r2SCAN+rVV10, harmonic, at constant volume run on monoclinic Y2C2HCl (Cm, no. 8) finished: harmonic heat capacity at 298 K by r2SCAN = 108.6 J/(mol K)
r2SCAN, quasi-harmonic to first order, at constant pressure, with the electrons' part, if any run on Co4BeGaSi2 (P4/mmm) finished: heat capacity at constant pressure at 300 K by r2SCAN = 176.8 J/(mol K)
PET-OMat, anharmonic (SCPH), on a structure that the potential relaxed and DFT didn't run on rhombohedral KBa3SnBi (R3m, no. 160), temperature: 600 finished: vibrational free energy at 600 K by SCPH in a learned potential = -288.8 meV per atom, vibrational entropy at 600 K by SCPH in a learned potential = 428.4 J/(mol K), temperature from which it is stable by SCPH in a learned potential = 0.0 K, anharmonicity σ, without zero-point motion, at 600 K by SCPH in a learned potential = 0.39
PET-OMat, quasi-harmonic to first order, at constant pressure (on a structure that the potential relaxed and DFT didn't) run on MnBO3 (C2/c) finished: heat capacity at constant pressure at 300 K by a learned potential = 81.5 J/(mol K)
a learned potential, harmonic, at constant volume, on a structure that the potential relaxed and DFT didn't run on orthorhombic GdCo2NiB2 (Cmmm, no. 65) finished: harmonic heat capacity at 298 K by a learned potential = 124.8 J/(mol K)
PET-OMAD-S (machine-learned potential) run on KH (Fm-3m) (remark: doubtful) finished: mean linear thermal expansion coefficient at 300 K = 45.40 10⁻⁶/K, mean Grüneisen parameter at 300 K = 1.387, heat capacity at constant pressure at 300 K = 39.66 J/(mol K), entropy at 298.15 K = 52.62 J/(mol K) [lab value: linear thermal expansion coefficient = 31.9 10⁻⁶/K (295 to 543 K, in situ synchrotron powder XRD), heat capacity = 37.91 J/(mol K)]
PET-OMAD-S (machine-learned potential) run on chalcopyrite CuGaSe2 (I-42d, no. 122) finished: lowest optical phonon at the zone centre (negative if imaginary) = 59.58 cm⁻¹, mean linear thermal expansion coefficient at 300 K = 8.160 10⁻⁶/K, mean Grüneisen parameter at 300 K = 0.895, heat capacity at constant pressure at 300 K = 95.24 J/(mol K), entropy at 298.15 K = 147.56 J/(mol K) [lab value: linear thermal expansion coefficient = 13.1 10⁻⁶/K (in the basal plane, 295 K)]
PET-MAD corrected by r2SCAN, by thermodynamic integration run on trigonal Pt2In3 (P-3m1, no. 164) finished: melting point = 1215 K, heat of fusion by a potential corrected by DFT = 94.5 kJ/mol, change of volume on melting by a potential corrected by DFT = 5.4 %
PET-OMAD-S (machine-learned potential) run on monoclinic BaGaSiH (Cm, no. 8) finished: mean linear thermal expansion coefficient at 300 K = 16.63 10⁻⁶/K, mean Grüneisen parameter at 300 K = 1.482, heat capacity at constant pressure at 300 K = 77.68 J/(mol K), entropy at 298.15 K = 110.80 J/(mol K)
PET-OMAD-S (machine-learned potential) run on rock salt CsF (Fm-3m, no. 225) finished: mean linear thermal expansion coefficient at 300 K = 36.71 10⁻⁶/K, mean Grüneisen parameter at 300 K = 1.812, heat capacity at constant pressure at 300 K = 51.54 J/(mol K), entropy at 298.15 K = 93.94 J/(mol K) [lab value: linear thermal expansion coefficient = 31.7 10⁻⁶/K (B1, 303 to 348 K), Grüneisen parameter = 1.49 (298.15 K, thermodynamic), heat capacity = 51.1 J/(mol K) (298 K), standard entropy = 92.8 J/(mol K) (298 K)]
PBEsol run on tetragonal CdSO4 (I-4, no. 82) finished: lowest optical phonon at the zone centre (negative if imaginary) = 69.67 cm⁻¹, heat capacity at constant pressure at 300 K = 101.58 J/(mol K), entropy at 298.15 K = 148.32 J/(mol K) [lab value: CdSO4 (orthorhombic, Pmn21): standard entropy = 123 J/(mol K) (298 K); CdSO4 (α): heat capacity = 99.6 J/(mol K) (298 K)]
a learned potential, quasi-harmonic to first order, at constant pressure, on a structure that the potential relaxed and DFT didn't run on hexagonal Zr5CSb3 (P6_3/mcm, no. 193) finished: heat capacity at constant pressure at 300 K by a learned potential = 208.8 J/(mol K)